In the laboratory, Al2O3 (R-3c, ceramic, corundum, 300 K) shows a linear thermal expansion coefficient of 5.4 10⁻⁶/K.